Cm's ionization energy is 5.99 eV.

What is the ionization energy of Pr? It is 5.47 eV.

What is the ionization energy of Ni? It is 7.64 eV.

The ionization energy of Cu is 7.73 eV.

What is the ionization energy of Cd? It is 8.99 eV.

Yb has an ionization energy of 6.25 eV.

The ionization energy of Eu is 5.67 eV.

Tables give the ionization energy of Lr as 4.96 eV.

What is the ionization energy of H? It is 13.60 eV.

The element Ac has an ionization energy of 5.38 eV.